Table 3. First ionization energy of some elements
Element	IE (eV)
actinium	5.38
praseodymium	5.47